tetragonal Cr1 F7 Rb3 in P4/mbm by r2SCAN+U (remark: the magnetic order is undecided) -> total magnetic moment per atom 0.00 Bohr magnetons per atom
CuIr in P-3m1 by SevenNet-0 (machine-learned potential) -> G_VRH 59.24 GPa, VRH Young's modulus 163.3 GPa, C11 388.0 GPa, C12 256.6 GPa, C13 145.4 GPa, C33 249.7 GPa
hexagonal La3 Sb5 Zr1 in P6_3/mcm by r2SCAN+rVV10 -> transport spin polarization (negative if minority spins dominate) 0.0 %, square root of the Fermi-surface average of v_F² 4.98 10⁵ m/s, ħω_p (minimum over directions) 1.77 eV, ρλ 34.5 10⁻¹⁶ Ω m², product of bulk resistivity and mean free path along the most favourable axis 18.5 10⁻¹⁶ Ω m², ρλ along the worst axis 61.1 10⁻¹⁶ Ω m²
cubic F6 Na2 Ni1 in Fm-3m, temperature: 300 by self-consistent phonons (a learned potential corrected by PBEsol, on DFT's structure as the potential relaxed it when warm) -> static ω_min in the superlattice (300 K, SCPH, PBEsol-corrected MLIP) -64 cm^-1, static ω_min of the cell-doubling modes (SCPH, 300 K, PBEsol-corrected potential) -64 cm^-1, static frequency ω of the lowest-lying q = 0 optical phonon at T = 300 K by SCPH on a PBEsol-corrected potential -64 cm^-1, SCPH anharmonicity score at 300 K for the structure relaxed by a PBEsol-corrected machine-learned interatomic potential 0.40, atomic volume at 300 K from SCPH with a PBEsol-corrected machine-learning potential 12.69 A^3/atom
orthorhombic As1 F4 La1 Mn2 in Pmmm by r2SCAN+U -> mass density 3.89 g/cm^3, energy relative to the most stable decomposition products 286 meV/atom
Al4Si2C5 in R-3m by r²SCAN -> mass density 3.07 g/cm^3, energy relative to the most stable decomposition products 72 meV/atom, E_coh per atom 5.80 eV/atom
monoclinic Rh1 Te3 in C2/m by r2SCAN+D4 -> cell volume per atom 26.9 A^3/atom
tetragonal ordered Ba0.5Sr0.5TiO3 in P4mm, neutral vacancy on the Ti sublattice (site 1 of 2), 30 atoms/cell by PBEsol+U -> calculated largest energy gap near the Fermi level 2.051 eV, calculated energy gap between occupied and unoccupied states 0.000 eV; vs experiment: Ba0.5Sr0.5TiO3 (alloy, Pm-3m): optical gap 3.05 eV (film, spin-coated at 5500 rpm on Si(100), annealed 850 C, reflectance Tauc plot)
orthorhombic ordered Sr0.5Ca0.5TiO3 in Pmc2_1 by r²SCAN -> mass density 4.57 g/cm^3, energy relative to the most stable decomposition products 13 meV/atom, E_coh per atom 6.47 eV/atom
Mg2MnH6 in I4/mmm by r²SCAN -> mass density 2.68 g/cm^3, E_coh per atom 2.50 eV/atom, total density of states (TDOS) at E_F 0.231 per eV per atom
ScInN2 in R-3m by r2SCAN+D3(BJ) -> cell volume per atom 11.9 A^3/atom
MgIrCuBe in F-43m by r²SCAN -> total magnetic moment per atom 0.00 Bohr magnetons per atom
triclinic Cs34 S24 Sr7 in P1 by r²SCAN -> heat of formation -1.46 eV/atom
tetragonal Ba2 Hf1 S4 in I4/mmm by r²SCAN -> heat of formation -2.24 eV/atom
rhombohedral Al1 Ni1 in R-3m by optB88-vdW -> cell volume per atom 12.6 A^3/atom; vs experiment: Al1 Ni1 (Pm-3m): volume 11.96 Å³/atom (diffraction)
LiTlPdF6 in P-31c by r²SCAN -> highest magnetic moment on any atom 1.44 Bohr magnetons, μ_0M_s 0.00 T, FM stabilisation energy against the most favourable competing order -7 meV per magnetic atom